Compound	Symmetry	Case	Theory	Remark	Electronic specific-heat coefficient γ [mJ/(mol K²)]	measured
AlRuCo₇Ta₃	P3m1	-	PBEsol+DMFT	-	68.92	-
Cu₂Pd₃Sr	P6/mmm	at the lattice parameters of SrPd₃Au₂	PBEsol+DMFT	-	4.914	-
FeCuGa2	P4/mmm	-	PBEsol+DMFT	-	24.752	-
LiPd2Ni9	P-3m1	on the lattice of LiPd2Cu9	PBEsol+DMFT	-	332.4	-
Cr₄NbTaC₄N₂	Imm2	-	PBEsol+DMFT	-	9.29	-
Mo5S6	P-31c	-	PBEsol+DMFT	-	18.50	-
Cu2Ni	Cmcm	on the lattice of Cu2Al	PBEsol+DMFT	-	6.090	-
Zn₂SbTi₃O₈	R3̄m	-	PBEsol+DMFT	-	22.33	-
InCuTi₄N₂	P6̄m2	-	PBEsol+DMFT	-	14.384	-
Co₂SrB₂	Fddd	-	PBEsol+DMFT	-	3.775	-
L12 Ru₃Nb	-	-	PBEsol+DMFT	-	11.780	-
Al₂Rh	Fm3̄m	-	PBEsol+DMFT	-	3.429	-
Ti₂TaSe₆	C2/m	-	PBEsol+DMFT	-	10.206	-
Pd2NiGe4	R-3m	-	PBEsol+DMFT	-	6.972	-
MoV₂Se₄Te₂	P3m1	at the lattice parameters of Ta₂MoSe₄Te₂	PBEsol+DMFT	-	42.345	-
V₃N₂	R3̄c	at the lattice parameters of Nb₃N₂	PBEsol+DMFT	-	17.865	-
layered perovskite MoSr₂O₄	I4/mmm	uniaxial strain ε = -1% along [001]	PBEsol+DMFT	-	12.852	MoSr2O4 (I4/mmm): Sommerfeld coefficient = 11.97 mJ/(mol K²) (below 10 K, by heat-pulse calorimetry, on a polycrystal)
AlB2-type VB₂	P6/mmm	uniaxial strain ε = +1.5% along [0001]	PBEsol+DMFT	-	3.753	unstrained VB2 (P6/mmm): Sommerfeld coefficient = 4.74 mJ/(mol K²)
Ni2SSe2	R-3m	at 1.5 GPa	PBEsol+DMFT	-	8.695	-
Hf2VS3Se3	P3m1	-	PBEsol+DMFT	-	70.605	-
MgTi₂	C2/m	-	PBEsol+DMFT	-	5.829	-
AlRhLi₂	F4̄3m	-	PBEsol+DMFT	-	3.068	-
CuIr₈	I4/mmm	(110) facet, 17.2 Å thick film	PBEsol+DMFT	-	24.111	-
V₂Se	P4/nmm	uniaxial strain ε = +1.6% along [001]	PBEsol+DMFT	-	8.451	-
ZrPdLi	Fmm2	-	PBEsol+DMFT	-	6.369	-
SnTaTi	-	(001)-cut slab, ~7 Å thick, outermost Sn replaced by Al	PBEsol+DMFT	-	14.715	-
CoIr₂	-	(110)-cut slab, approximately 9 Å thick, {100} in cubic notation	PBEsol+DMFT	-	18.537	-
Pt₅V	P4/mmm	-	PBEsol+DMFT	-	21.180	-
GaCr	P2₁3	-	PBEsol+DMFT	not the ground state	17.050	-
NiPt₂Si₃	R3m	-	PBEsol+DMFT	-	6.000	-
WTi₂Si₆	C222	-	PBEsol+DMFT	-	6.156	-
Co2AlSi	Fm-3m	+0.8% biaxial strain in the (110) plane	PBEsol+DMFT	-	22.112	-